Simulation summary

Within r2SCAN, Au5Ga (space group No. 11) is found to have an electronic density of states at the Fermi level N(EF) of 0.25 per eV per atom.
Within r2SCAN, HfTc3O8 (space group Cm) is found to have a total magnetic moment per atom of 0.0 Bohr magnetons per atom.
Within r2SCAN, Ti4InC2Sb (space group No. 187) is found to have an electronic density of states at the Fermi level N(EF) of 0.36 per eV per atom.
Within r2SCAN+rVV10, aluminum monotelluride (AlTe) (space group No. 12) is found to have a me* (3° from [10−1]) of 0.43 m₀, a me* along b of 0.59 m₀ and a me* (25° from c*) of 1.1 m₀.
A (10-1) slab of Sn2TeSe6 (space group No. 12) (outermost layer a half layer of Se, subsurface a half layer of Se, Sn, Se and Sn, from the bulk band edges) was studied in r2SCAN+rVV10, where its E_vac − E_VBM equals 5.8 eV.
cubic perovskite ETO was studied in PBE, where its single-crystal elastic constant C33 equals 326 GPa, its single-crystal elastic constant C44 equals 92.5 GPa and its single-crystal elastic constant C66 equals 92.5 GPa. Experimentally, it has a C44 of 116.3 GPa (cubic perovskite, single crystal, 288 K, resonant ultrasound spectroscopy).
Within r2SCAN, La4Y2O9 (space group C2/m) is found to have a ρ_calc of 6.10 g/cm^3, an energy relative to the most stable decomposition products of 20 meV atom⁻¹ and a cohesion energy of 7.03 eV/atom.
VRhP (space group No. 62) was studied in r2SCAN, where its compression modulus equals 201 GPa.
Within HSE06+SOC, electron carriers in barium tritelluride (BaTe3) (space group No. 113) is found to have a Seebeck coefficient at room temperature and a carrier concentration of 1e+18 cm⁻³ of -475 μV/K, a Seebeck coefficient at room temperature and a carrier concentration of 1e+19 cm⁻³ of -279 μV/K, a Seebeck coefficient at room temperature and a carrier concentration of 1e+20 cm⁻³ of -109 μV/K and a Seebeck coefficient at room temperature and a carrier concentration of 1e+21 cm⁻³ of -54 μV/K.
GaSi3 (space group No. 2) was studied in r2SCAN, where its ρ_calc equals 3.16 g/cm^3, its energy relative to the most stable decomposition products equals 32 meV atom⁻¹, its cohesion energy equals 4.18 eV/atom and its total density of states (TDOS) at EF equals 0.08 per eV per atom.
Within r2SCAN+U, a (001) slab of Ba2YMoO6 (space group No. 2) (outermost layer YMoO4, subsurface O, from the bulk band edges) is found to have an E_vac − E_VBM of 4.0 eV.
Within r2SCAN, LaY2 (space group No. 12) is found to have a mean atomic volume of 35 Å³ per atom.
Y3RhIn3Ge2 (space group No. 189) was studied in r2SCAN, where its real part of the dielectric function at 633 nm equals 11 and its imaginary relative permittivity (2nk) at 633 nm equals 21.
LaSc2Ge4 (space group Immm) was studied in r2SCAN, where its perceptual lightness L* equals 72, its CIELAB red-green coordinate a* equals 4, its CIELAB yellow-blue coordinate b* equals -2 and its CIELAB chroma C* equals 5.
Within r2SCAN, a tantalum-on-zirconium substitution paired with a lanthanum-on-zirconium substitution in monoclinic zirconium dioxide is found to have a (+/0) charge transition level above the VBM of -0.05 eV and a (0/−) charge transition level above the VBM of 4.00 eV.
Chromium interstitial migration in germanium (Ge) (q=+1, unpaired electrons: 5) was studied in r2SCAN, where its migration barrier for 3D diffusion equals 0.41 eV.
ZnSe (space group P63mc) was studied in r2SCAN, where its mean atomic volume equals 23 Å³ per atom. Measurements on ZnSe (F-43m) find a volume of 22.55 Å³/atom (diffraction).
AgAuS3 (space group P21/c) was studied in r2SCAN, where its principal component of the electric field gradient at the silver site equals -12.3 ×10²¹ V/m² and its Ag-site field-gradient asymmetry parameter equals 0.98.
A (10-10) slab of Ni3Sn-type Mn3Sn (outermost layer MnSn, subsurface 2 Mn) was studied in r2SCAN, where its work function equals 4.4 eV.
TiNbC (space group No. 164) (P-3m1 order with 25% unlike pairs) was studied in HISS, where its D(E) averaged from about 0.4 eV below to about 0.4 eV above EF equals 0.506 states/eV per atom.
B2NP (space group No. 160) (+1.5% biaxial strain in the (0001) plane) was studied in r2SCAN, where its lattice constant a equals 2.959 Å, its c-axis lattice parameter equals 28.45 Å, its ρ_calc equals 3.076 g/cm^3, its average nearest-neighbor distance equals 1.696 Å, its shortest N–X distance (X in the first shell) equals 1.529 Å and its maximum first-shell bond length around nitrogen equals 1.783 Å.
Mo3Fe2N (space group No. 213) was studied in r2SCAN, where its orbital-resolved DOS at EF for Mo 4d (eV⁻¹ per Mo atom) equals 0.60, its orbital-resolved DOS at EF for Fe 3d (eV⁻¹ per Fe atom) equals 0.97 and its orbital-resolved DOS at EF for N 2p (eV⁻¹ per N atom) equals 0.081.
Ag2GaBSe4 (space group I-4) (at 300 K) was studied in r2SCAN, where its lattice thermal conductivity κL equals 0.67 W/(m K), its lattice thermal conductivity κ_pure of isotopically pure material equals 0.68 W/(m K), its lattice thermal conductivity including grain-boundary scattering (100 nm grains) equals 0.62 W/(m K), its lattice thermal diffusivity αL equals 0.39 mm²/s, its constant-volume heat capacity equals 1.72 MJ/(m³ K) and its heat-capacity-weighted anharmonic phonon linewidth as a percentage of frequency equals 4.9.
Within r2SCAN, CrPd7Cu4 (space group No. 12) is found to have an orbital-resolved DOS at EF for Cr 3d (eV⁻¹ per Cr atom) of 1.47, an orbital-resolved DOS at EF for Pd 4d (eV⁻¹ per Pd atom) of 0.49 and an orbital-resolved DOS at EF for Cu 3d (eV⁻¹ per Cu atom) of 0.22.